| Formula | Symmetry | expt. | Theory | BTE-calculated LTC along the a axis at 300 K using r2SCAN [W/mK] | Lattice contribution to the thermal conductivity along b at 300 K (Boltzmann transport, r2SCAN meta-GGA) [W/mK] | c-axis κ_lat at 300 K from first-principles Boltzmann transport (r²SCAN) [W/mK] | Cutoff MFP giving half of the total lattice thermal conductivity at 300 K by the BTE with the r2SCAN meta-GGA [nm] | Isotopically pure average lattice thermal conductivity at 300 K (r2SCAN, BTE) [W/mK] | Four-phonon (4ph) share of scattering among the phonons responsible for heat transport at 300 K from the Peierls–Boltzmann equation in r2SCAN [%] |
|---|---|---|---|---|---|---|---|---|---|
| antifluorite magnesium silicide | - | thermal conductivity = 8 W/(m K), thermal conductivity = 7.9 W/(m K) (300 K) | r²SCAN | 12.43 | 12.43 | 12.43 | 27.5 | 13.51 | 8.5 |
| double perovskite barium magnesium tungstate | Fm3̄m | - | r²SCAN | 7.58 | 7.58 | 7.58 | 38.9 | 7.66 | 6.0 |
| tetragonal Pb₂RbCs₃Si₂ | P4̄2c | - | r²SCAN | 0.16 | 0.16 | 0.15 | 14.6 | 0.16 | 12.6 |
| MgZnS2 | P-4m2 | - | r²SCAN | 18.90 | 18.90 | 15.03 | 96.3 | 18.55 | 9.7 |
| monoclinic In₂SrAs₂ | P2/m | - | r²SCAN | 2.54 | 3.63 | 2.35 | 37.9 | 2.86 | 6.1 |
| rhombohedral Ga₄CdAs₄S | R3m | - | r²SCAN | 19.40 | 19.40 | 9.34 | 92.7 | 16.42 | 12.6 |
| Al6Sb4Te3 | Cc | - | r²SCAN+rVV10 | 7.62 | 4.05 | 8.22 | 186.8 | 6.97 | 13.4 |
| orthorhombic BiSrO₂Cl | Cmcm | - | r²SCAN+rVV10 | 3.97 | 1.34 | 6.28 | 16.3 | 3.88 | 10.8 |